Computed values

We ran PBEsol+DMFT at 600 K, paramagnetic on Na2FeO4 (Fd-3m) (double counting: following, kelvin: 600) and found that its PM-phase electronic gap within DMFT is 0.8 eV, its maximum persistent local magnetic moment along one axis in the paramagnetic state (DMFT) is 1.6 μ_B and its largest single-axis instantaneous local moment from dynamical mean-field theory is 2.20 μ_B.
When lithium manganese silicate (I4̄) (double counting: following, kelvin: 600) is calculated with PBEsol+DMFT at 600 K, paramagnetic, the PM-phase electronic gap within DMFT is 5.0 eV, the maximum persistent local magnetic moment along one axis in the paramagnetic state (DMFT) is 4.8 μ_B and the largest single-axis instantaneous local moment from dynamical mean-field theory is 4.84 μ_B.
We ran PBEsol+DMFT at 600 K, paramagnetic on Ba₂MnRhO₆ (C2/m) (double counting: following, kelvin: 600) and found that its PM-phase electronic gap within DMFT is 0.0 eV, its maximum persistent local magnetic moment along one axis in the paramagnetic state (DMFT) is 2.7 μ_B and its largest single-axis instantaneous local moment from dynamical mean-field theory is 3.01 μ_B.
When Li₃Ni₄O₈ (R3̄) (double counting: following, kelvin: 600) is calculated with PBEsol+DMFT at 600 K, paramagnetic, the PM-phase electronic gap within DMFT is 0.0 eV, the maximum persistent local magnetic moment along one axis in the paramagnetic state (DMFT) is 1.0 μ_B and the largest single-axis instantaneous local moment from dynamical mean-field theory is 1.37 μ_B.
We ran PBEsol+DMFT at 600 K, paramagnetic on rhombohedral lanthanum cobalt manganite (double counting: following, kelvin: 600) and found that its PM-phase electronic gap within DMFT is 2.7 eV, its maximum persistent local magnetic moment along one axis in the paramagnetic state (DMFT) is 3.0 μ_B and its largest single-axis instantaneous local moment from dynamical mean-field theory is 3.16 μ_B.
When SrMnSi₂O₆ (C2/c) (double counting: following, kelvin: 600) is calculated with PBEsol+DMFT at 600 K, paramagnetic, the PM-phase electronic gap within DMFT is 4.9 eV, the maximum persistent local magnetic moment along one axis in the paramagnetic state (DMFT) is 4.9 μ_B and the largest single-axis instantaneous local moment from dynamical mean-field theory is 4.87 μ_B.
We ran PBEsol+DMFT at 600 K, paramagnetic on CdCr₂Te₄ (Fd3̄m) (double counting: following, kelvin: 600) and found that its PM-phase electronic gap within DMFT is 0.4 eV, its maximum persistent local magnetic moment along one axis in the paramagnetic state (DMFT) is 3.4 μ_B and its largest single-axis instantaneous local moment from dynamical mean-field theory is 3.60 μ_B.
In experiments on LiNiO2 (R-3m), the band gap is 0.4 eV (powder). When lithium nickel oxide (P2₁/c) (double counting: following, kelvin: 600) is calculated with PBEsol+DMFT at 600 K, paramagnetic, the PM-phase electronic gap within DMFT is 0.0 eV, the maximum persistent local magnetic moment along one axis in the paramagnetic state (DMFT) is 1.0 μ_B and the largest single-axis instantaneous local moment from dynamical mean-field theory is 1.36 μ_B.
We ran PBEsol+DMFT at 600 K, paramagnetic on Mn3(BO3)2 (R-3) (double counting: following, kelvin: 600) and found that its PM-phase electronic gap within DMFT is 4.8 eV, its maximum persistent local magnetic moment along one axis in the paramagnetic state (DMFT) is 4.9 μ_B and its largest single-axis instantaneous local moment from dynamical mean-field theory is 4.87 μ_B.
We ran PBEsol+DMFT at 600 K, paramagnetic on MgMnCl₄ (P2/m) (double counting: following, kelvin: 600) and found that its PM-phase electronic gap within DMFT is 5.0 eV, its maximum persistent local magnetic moment along one axis in the paramagnetic state (DMFT) is 4.9 μ_B and its largest single-axis instantaneous local moment from dynamical mean-field theory is 4.88 μ_B.
We ran PBEsol+DMFT at 600 K, paramagnetic on Ba₂FeRuO₆ (P6̄m2) (double counting: following, kelvin: 600) and found that its PM-phase electronic gap within DMFT is 0.8 eV, its maximum persistent local magnetic moment along one axis in the paramagnetic state (DMFT) is 4.6 μ_B and its largest single-axis instantaneous local moment from dynamical mean-field theory is 4.66 μ_B.
We ran PBEsol+DMFT at 600 K, paramagnetic on BaNiCo₃O₈ (R3̄m) (double counting: following, kelvin: 600) and found that its PM-phase electronic gap within DMFT is 0.0 eV, its maximum persistent local magnetic moment along one axis in the paramagnetic state (DMFT) is 1.6 μ_B and its largest single-axis instantaneous local moment from dynamical mean-field theory is 1.74 μ_B.